Calculated properties

Task: estimate the HSE06 result for CrV6Sb3O24 (R3).
Answer: theoretical smallest direct gap 3.58 eV and theoretical band gap with SOC 3.45 eV

Task: estimate the HSE06 result for BaIrO4 (P1).
Answer: theoretical smallest direct gap 1.58 eV

Q: What does HSE06 give for triclinic C18H17NO3S (P-1)?
A: The theoretical smallest direct gap is 3.02 eV and the theoretical band gap with SOC is 2.97 eV.

Task: estimate the r2SCAN+rVV10 result for K2NpPuS4 (P2/m).
Answer: theoretical smallest direct gap 0.46 eV

Q: What does r2SCAN give for trigonal PaScGeO6 (P-31c)?
A: The theoretical smallest direct gap is 3.29 eV and the theoretical band gap with SOC is 3.10 eV.

In experiments on Hg6Cs2S7 (P42nm), the band gap is 1.63 eV (single crystal, direct, undoped).
Q: What does mTASK give for tetragonal Hg6Cs2S7 (P42nm) (structure relaxed with r2SCAN+rVV10)?
A: The theoretical smallest direct gap is 1.57 eV.

Q: What does GW (G0W0 from r2SCAN) give for Ca2ScSbO6 (P21/c)?
A: The theoretical smallest direct gap is 6.88 eV, the QP renormalization factor Z_VBM is 0.78, the quasiparticle renormalization factor Z at the CBM is 0.81, the theoretical band gap with SOC is 6.69 eV and the theoretical minimum direct band gap with spin-orbit coupling is 6.89 eV.

Q: What does HSE06 give for monoclinic Pu2CrK3Se6 (C2/m)?
A: The theoretical smallest direct gap is 1.45 eV.

Task: estimate the HSE06 result for tetragonal MgCu2GeTe4 (I-42m).
Answer: theoretical smallest direct gap 0.95 eV

Q: What does r2SCAN+rVV10 give for orthorhombic ZrCs2Sb2 (Ibam)?
A: The theoretical smallest direct gap is 0.63 eV and the theoretical band gap with SOC is 0.55 eV.

Q: What does HSE06 give for trigonal TaSbO4F2 (P-3m1)?
A: The theoretical smallest direct gap is 4.92 eV.

Task: estimate the HSE06 result for triclinic AlSi5B23 (P1).
Answer: theoretical smallest direct gap 2.13 eV

Q: What does r2SCAN give for Ba5In3HfTa3O18 (P1)?
A: The theoretical smallest direct gap is 3.27 eV.

Task: estimate the HSE06 result for trigonal In4Bi2Se9 (P-3c1).
Answer: theoretical smallest direct gap 1.62 eV, ρ_calc 6.41 g/cc and decomposition energy ΔE_d (compound minus competing phases) 84 meV per atom

Task: estimate the HSE06 result for monoclinic BaP3NO11 (P21/c).
Answer: theoretical smallest direct gap 5.01 eV and theoretical band gap with SOC 5.00 eV

Q: What does GW (G0W0 from r2SCAN) give for rhombohedral HoRbSe2 (R-3m) (remark: 4f levels left out)?
A: The theoretical smallest direct gap is 4.39 eV, the QP renormalization factor Z_VBM is 0.79 and the quasiparticle renormalization factor Z at the CBM is 0.81.

Q: What does HSE06 give for monoclinic BiBa4AsI2 (P2/m)?
A: The theoretical smallest direct gap is 1.31 eV, the theoretical band gap with SOC is 0.97 eV and the theoretical minimum direct band gap with spin-orbit coupling is 0.97 eV.

Task: estimate the HSE06 result for monoclinic RhCo3Cs2F12 (C2/m).
Answer: theoretical smallest direct gap 1.25 eV

In experiments on InTe (I4/mcm), the band gap is 0.22 eV (polycrystal, optical absorption). In experiments on InTe (tetragonal TlSe-type, I4/mcm), the band gap is 0.4 eV (77 K, scanning tunnelling spectroscopy).
Task: estimate the r2SCAN+rVV10 result for monoclinic indium(II) telluride (C2/m).
Answer: theoretical smallest direct gap 0.63 eV and theoretical band gap with SOC 0.36 eV

Q: What does r2SCAN+rVV10 give for CsKOsBr6 (C2)?
A: The theoretical smallest direct gap is 0.56 eV and the theoretical band gap with SOC is 0.56 eV.

Q: What does HSE06 give for Zn2PN3 (Cmc21)?
A: The theoretical smallest direct gap is 4.97 eV.

Q: What does HSE06 give for monoclinic AuCs4HF2 (P2/m)?
A: The theoretical smallest direct gap is 3.22 eV, the theoretical band gap with SOC is 3.05 eV and the theoretical minimum direct band gap with spin-orbit coupling is 3.14 eV.

Q: What does HSE06 give for rhombohedral C18H48GeSi4 (R3)?
A: The theoretical smallest direct gap is 5.85 eV and the theoretical band gap with SOC is 5.74 eV.

Task: estimate the HSE06 result for hexagonal Gd2Cs3I9 (P63/mmc).
Answer: theoretical smallest direct gap 3.41 eV